{"formula": "Tl2HSBr", "sg": "P21/m, monoclinic", "case": "+2% uniaxial deformation along [100], cell otherwise fixed", "xc": "DFT-LDA", "calculated direct band gap [eV]": 1.682}
{"formula": "Cs2NiBrCl5", "sg": "I4mm, tetragonal", "xc": "MS0", "calculated direct band gap [eV]": 1.230}
{"formula": "Sr2PbO4", "sg": "P21/c", "measured": "Sr2PbO4 (Pbam): optical gap 1.75 eV (roughly, at room temperature, by diffuse reflectance, on a powder)", "xc": "HSE06 hybrid DFT", "calculated direct band gap [eV]": 3.107}
{"formula": "Cu2SiS3", "sg": "Cmc21", "measured": "Cu2SiS3 (Cc): band gap 2.56 eV (powder)", "xc": "DFT (PBEsol)", "calculated direct band gap [eV]": 1.458}
{"formula": "BaSrAuAs", "sg": "F-43m, cubic", "case": "using the BaSrAuSb cell parameters", "xc": "M06-2X", "calculated direct band gap [eV]": 3.139}
{"formula": "ordered Sn0.5Ge0.5O", "sg": "P4mm, tetragonal", "case": "biaxial ε_∥ = -4.5%, (001) plane", "xc": "HSE12", "calculated direct band gap [eV]": 2.989}
{"formula": "CrRuP", "sg": "Pnma", "case": "+1.6% biaxial strain in the (001) plane", "xc": "HSE06 hybrid DFT", "calculated direct band gap [eV]": 0.416, "largest atomic spin magnetic moment [μ_B]": 3.368}
{"formula": "CaSiP2O8", "sg": "C2/c, monoclinic", "case": "uniaxially strained by -1.2% along [001]", "xc": "AM05", "calculated direct band gap [eV]": 6.119}
{"formula": "Pb3ZrTi2O9", "sg": "Pm, monoclinic", "xc": "DFT (PBEsol)", "calculated direct band gap [eV]": 2.184}
{"formula": "GeSiCSn", "sg": "Cc", "case": "at 10 GPa", "xc": "HISS", "calculated direct band gap [eV]": 0.678}
{"formula": "ordered Cd0.5Hg0.5S", "sg": "I-42d, tetragonal", "xc": "HSE06 hybrid DFT", "calculated direct band gap [eV]": 1.243}
{"formula": "MgHg2Zn3S6", "sg": "P3m1, trigonal", "xc": "DD-RSH-CAM", "calculated direct band gap [eV]": 2.337}
{"formula": "BaAg2S2", "sg": "I41/amd, tetragonal", "xc": "vdW-DF", "calculated direct band gap [eV]": 2.179}
{"formula": "ordered Cd0.125Hg0.375Zn0.5Se", "sg": "P3m1, trigonal", "case": "using the CdHg3Zn4S8 cell parameters", "xc": "GW (G0W0@r2SCAN)", "calculated direct band gap [eV]": 0.795}
{"formula": "C22H16N2", "sg": "P21/c, monoclinic", "xc": "HSE06+D3", "calculated direct band gap [eV]": 2.956}
{"formula": "SrHOBr", "sg": "P63mc, hexagonal", "xc": "HSE06 hybrid DFT", "calculated direct band gap [eV]": 5.708}
{"formula": "Cs2Cd2SnTe4", "sg": "C2/m, monoclinic", "case": "uniaxially strained by -3% along [100]", "xc": "HSE06 hybrid DFT", "calculated direct band gap [eV]": 2.118}
{"formula": "ordered Mg0.5Zn0.5O", "sg": "P3m1, trigonal", "measured": "Mg0.5Zn0.5O (alloy, P63mc): band gap 4.5 eV (film)", "xc": "GW (G0W0@PBE)", "calculated direct band gap [eV]": 3.584}
{"formula": "PtCl3I", "sg": "C2/m, monoclinic", "case": "biaxial ε_∥ = -1.2%, (001) plane", "xc": "LC-ωPBE+SOC", "calculated direct band gap [eV]": 6.141}
{"formula": "SnSi4O9", "sg": "C2, monoclinic", "case": "pressure: 4.5 GPa", "xc": "r2SCAN0", "calculated direct band gap [eV]": 5.340}
{"formula": "HgBiAs", "sg": "R3m, rhombohedral", "case": "(11-20)-oriented surface, slab thickness = 6.0 Å", "xc": "HSE06 hybrid DFT", "calculated direct band gap [eV]": 0.477}
{"formula": "AgIn3As2Te2", "sg": "P-4m2", "xc": "HSE12", "calculated direct band gap [eV]": 0.704}
{"formula": "Sr3Bi2S6", "sg": "R-3m, rhombohedral", "xc": "HSE06+D3", "calculated direct band gap [eV]": 1.977}
{"formula": "YSeO", "sg": "Cmce, orthorhombic", "xc": "ωB97X", "calculated direct band gap [eV]": 6.938}